Task: estimate the DD-RSH-CAM result for GeBr3 in #148.
Answer: calculated electronic band gap 5.50 eV

Q: What does DFT (PBEsol) give for Rh4AuMg3 in Cmmm?
A: The calculated electronic band gap is 0.00 eV.

Q: What does PBEsol+D3 give for ilmenite-type ZnSnO3 in #148 (uniaxial strain ∥ [0001]: -2%)?
A: The calculated electronic band gap is 1.55 eV.
In experiments on unstrained ZnSnO3 (R-3), the optical gap is 3.7 eV (at an unstated temperature, by optical absorption).

Q: What does HSE06 hybrid DFT give for the (001) surface of Pd8GaTe2 in P-1 (12.7 Å film)?
A: The calculated electronic band gap is 0.00 eV.

Task: estimate the HSE06 hybrid DFT result for CsKPbF6 in #156 (ε_biax = -3% in the (0001) plane).
Answer: calculated electronic band gap 5.67 eV

Q: What does HSE06 hybrid DFT give for CaAl2Te4 in #125?
A: The calculated electronic band gap is 1.99 eV.

Q: What does DD-r2SCANH give for Cs3TaO4 in Imm2?
A: The calculated electronic band gap is 6.43 eV.

Task: estimate the r2SCAN meta-GGA result for Sr3Ag4Ga4 in #71.
Answer: calculated electronic band gap 0.00 eV

Task: estimate the BEEF-vdW result for ordered Mg0.25Cd0.75Po in #215.
Answer: calculated electronic band gap 0.00 eV

Task: estimate the r2SCAN0 result for tetrarooseveltite (BiAsO4) (ε_biax = -1.5% in the (110) plane).
Answer: calculated electronic band gap 5.38 eV

Task: estimate the evGW0@PBEsol result for Y6TeO12 in #148.
Answer: calculated electronic band gap 5.32 eV

Q: What does HSE06 hybrid DFT give for orthorhombic Cs2MoO4?
A: The calculated electronic band gap is 6.17 eV.

Task: estimate the r2SCANh result for CuFeSe2 in #111 (using the r²SCAN-relaxed structure).
Answer: calculated electronic band gap 1.42 eV

Task: estimate the HSEsol result for CrCl2 in #58.
Answer: calculated electronic band gap 3.57 eV

Q: What does r2SCAN meta-GGA give for Al7P2As3Sb2 in R3m (+3% biaxial strain in the (10-10) plane)?
A: The calculated electronic band gap is 0.33 eV.

Task: estimate the HSE06 hybrid DFT result for Sc3YGaN5 in #44.
Answer: calculated electronic band gap 1.49 eV

Q: What does HSE06 hybrid DFT give for TlFeS2 in #12?
A: The calculated electronic band gap is 2.30 eV.

Task: estimate the SG4 result for γ-Nb4N3 in I4/mmm.
Answer: calculated electronic band gap 0.00 eV
Experiment gives Nb4N3 (tetragonal, I4/mmm) a band gap of 0 eV (a metal, no gap).

Q: What does DFT (PBEsol) give for LiCoNiGe in #216?
A: The calculated electronic band gap is 0.00 eV.

Q: What does HSE06+D3(BJ) give for HfPt3S8 in P-3m1 (+1.5% biaxial strain in the (0001) plane)?
A: The calculated electronic band gap is 0.44 eV.

Task: estimate the DD-RSH-CAM result for CaSnN2O8 in #12.
Answer: calculated electronic band gap 6.97 eV

Task: estimate the HSE06 hybrid DFT result for hexagonal WO3 in #193.
Answer: calculated electronic band gap 2.39 eV
In the lab, WO3 (P21/c) shows a band gap of 2.6 eV (n-type).

Task: estimate the r2SCAN meta-GGA result for HfNi4Si2 in #136.
Answer: calculated electronic band gap 0.00 eV

Q: What does HSE06 hybrid DFT give for farringtonite (Mg3(PO4)2)?
A: The calculated electronic band gap is 7.13 eV.

Task: estimate the optPBE-vdW result for MnP-type PdGe in #62 (pressurized to 5 GPa).
Answer: calculated electronic band gap 0.00 eV

Q: What does HSE06 hybrid DFT give for CsAuPb2 in Cmcm?
A: The calculated electronic band gap is 0.00 eV.

Q: What does BLYP give for baddeleyite-type HfO2?
A: The calculated electronic band gap is 4.08 eV.
In experiments on it, the band gap is 6.0 eV (monoclinic, approximate).

Q: What does HSE06 hybrid DFT give for Pb2BiSbSe5 in Cm (on the lattice of Sn2BiSbSe5)?
A: The calculated electronic band gap is 0.59 eV.

Q: What does HSE06 hybrid DFT give for ordered Cd0.5Zn0.5S2C2N2 in #82?
A: The calculated electronic band gap is 4.68 eV.

Task: estimate the LDA (VWN) result for trigonal Se in P3121 (+3% uniaxial strain along [0001], other dimensions held).
Answer: calculated electronic band gap 0.54 eV
In the lab, unstrained Se (hexagonal, P3121) shows a band gap of 1.74 eV (300 K).

Q: What does HSE06@PBE give for Cd2Zn2S3Te in P3m1?
A: The calculated electronic band gap is 1.14 eV.

Q: What does r2SCAN+rVV10 give for Fr2PuO2Cl4 in #12?
A: The calculated electronic band gap is 1.32 eV.